Computed values

monoclinic Ge(SO3)2 (No. 14), Ge interstitial (Ge_i) | r2SCAN with HSE06 band edges (remark: further charges may be stable) | ε(3+/2+) − E_v 0.21 eV | E_c − ε(3+/2+) 4.86 eV | ε(2+/0) − E_v 3.15 eV | E_c − ε(2+/0) 1.92 eV
monoclinic Cs2TiCl4Br2 (No. 12), lattice parameters set to Cs2HfCl4Br2 values | vdW-DF2 | lowest optical-branch frequency at the BZ center (negative for an imaginary mode) 34.16 cm^-1
film of C2/c ZnSiO3(100) on R-3 ZnTiO3(0001) | r2SCAN+rVV10 | interfacial work of separation 2.12 J m⁻² | smallest cross-interface atomic separation 1.91 Å
tetragonal MgHfZr (No. 107) | r²SCAN | modulus of rigidity 39 GPa | elastic modulus 97 GPa
rhombohedral BN (No. 160) | r2SCAN+rVV10 | hole effective mass in the lightest direction 0.73 m_e | highest hole effective mass in any crystal direction 1.30 m_e | depth of the highest opposite-spin valence state below the valence band maximum 0.00 eV | splitting between the top two valence bands at the VBM 0.00 eV
beta-Ga2O3 (No. 12), Hf–Cl defect pair (Hf_Ga–Cl_O) | PBE0 | pairing energy for Cl_O (q = +1) + Hf_Ga (q = +1) → (Cl_O-Hf_Ga) (q = +2) (energy cost of separating the pair) -0.89 eV
orthorhombic CsOH (No. 36) | r²SCAN | formation enthalpy -1.4 eV atom⁻¹ [lab value: CsOH (Cmcm): formation enthalpy = -1.441 eV/atom (298 K)]
MgCrP2O7 (C2) | DD-r2SCANH | calculated widest gap in the density of states around E_F 6.341 eV | calculated HOMO-LUMO gap 6.341 eV | maximum local spin moment 3.436 μB
Hf2TiFe (Imm2) | r²SCAN | 5d-projected local density of states at the Fermi level per eV per hafnium atom 0.64 | 3d-projected local density of states at the Fermi level per eV per titanium atom 0.79 | 3d-projected local density of states at the Fermi level per eV per iron atom 0.41
V2GeC MAX phase | r²SCAN | modulus of rigidity 108 GPa | elastic modulus 273 GPa
orthorhombic BaMoON2 (No. 20), hole transport | HSE06 with spin–orbit coupling | Seebeck coefficient α for a doping density of 1e+18/cm³ at 600 K 760 μV K⁻¹ | Seebeck coefficient α for a doping density of 1e+19/cm³ at 600 K 562 μV K⁻¹ | Seebeck coefficient α for a doping density of 1e+20/cm³ at 600 K 368 μV K⁻¹ | Seebeck coefficient α for a doping density of 1e+21/cm³ at 600 K 189 μV K⁻¹
tetragonal WPt2Cu (No. 123) | r²SCAN (remark: without LO-TO splitting) | top zone-centre optical mode 215 cm^-1
inverse perovskite Sr3GeO (No. 62) | r²SCAN | volume 26 Å³/atom [lab value: volume = 25.73 Å³/atom (diffraction)]
tetragonal NiGe4 (No. 123) | r2SCAN+rVV10 | reflectance at a wavelength of 450 nm 63 % | reflectance at a wavelength of 550 nm 68 % | reflectance at a wavelength of 633 nm 65 % | reflectance at a wavelength of 650 nm 66 %
Y2CuAu3Ge4 (P-4m2) | r²SCAN | ratio of absorption cross-section to particle volume for a small sphere suspended in water at wavelengths of 400 to 700 nm 15 μm²/μm³ | ratio of absorption cross-section to particle volume for a small sphere suspended in water at wavelengths of 700 to 1350 nm 4.9 μm²/μm³
orthorhombic Y3Co2Ge7 (No. 65) | r²SCAN | volumetric mass density 6.82 g/cm^3 | energy relative to the most stable decomposition products 22 meV/atom | E_coh 4.66 eV atom⁻¹ | density of states at the Fermi level 0.49 per eV per atom
orthorhombic KTlGeCl5Br (No. 44) | PBEsol | average high-frequency dielectric constant 3.818 | static refractive index n(0) averaged over directions 1.954
trigonal CsScGeBr6 (No. 149) | r2SCAN+rVV10 | volume 38 Å³/atom
tetragonal CsK3S2 (No. 115) | PBEsol | formation enthalpy -1.1 eV atom⁻¹
triclinic InGeTaS5 (No. 2) | r²SCAN | effective mass of electrons at an angle of 2° to the crystallographic b axis 0.20 m_e | effective mass m_n* for electrons 16° away from the a axis 0.92 m_e | electron effective mass at 4° from the normal to the ab plane 4.5 m_e
orthorhombic Y3AgN (No. 74) | r²SCAN | unscreened free-electron (Drude) plasma energy 2.49 eV | minimum unscreened ħω_p over polarizations 2.24 eV | lowest bulk plasmon energy 11.95 eV | solar-weighted absorptance of an optically thick sample 57 % | luminous transmittance of a 10 nm thick film 40 % | width of the hyperbolic frequency range 0.00 eV
tetragonal Ti2RuPdSb2 (No. 122) | r2SCAN shifted to the HSE06 gap | ordinary index n_o at 589 nm (E ⊥ c) 5.73 | refractive index along the c axis at 589 nm 6.11
monoclinic K2Mg(NH2)4 (No. 14), free carriers (electrons) | r2SCAN with spin–orbit coupling | Seebeck coefficient α for a doping density of 1e+18/cm³ at 900 K -539 μV K⁻¹ | Seebeck coefficient α for a doping density of 1e+19/cm³ at 900 K -342 μV K⁻¹ | Seebeck coefficient α for a doping density of 1e+20/cm³ at 900 K -159 μV K⁻¹
hexagonal Ba3Sr3Bi2N2 (No. 194) | r2SCAN+rVV10 | √⟨u²⟩ per Cartesian component for Ba at 0 K 0.041 Å | √⟨u²⟩ per Cartesian component for Sr at 0 K 0.050 Å | √⟨u²⟩ per Cartesian component for Bi at 0 K 0.038 Å | √⟨u²⟩ per Cartesian component for N at 0 K 0.065 Å